DFT results

diamond cubic silicon (Fd-3m, cubic), arsenic–nickel defect pair (As_Si–Ni_i) by HSE06 (remark: As_Si–Ni_i(0) is lower with its parts further apart) → ε(+1/0) − Ev 1.10 eV, Ec − ε(+1/0) 0.05 eV
pyrochlore In2O7Pt2 by r2SCAN → largest phonon frequency in the Brillouin zone 759 cm-1, average phonon wavenumber 388 cm-1, Debye temperature from the first moment of the phonon density of states 744 K, maximum phonon gap 76 cm-1, zero-point energy (ZPE) 72.2 meV per atom, constant-volume specific heat (Cv, 298 K) 0.275 kJ/(kg K)
ilmenite-type ZnSnO3 (R-3) by PBEsol → calculated minimum direct band gap 1.464 eV [lab value: band gap = 3.7 eV (powder, optical absorption)]
cesium niobate (P4mm, tetragonal) by RPA@r2SCAN → formation energy -2.60 eV/atom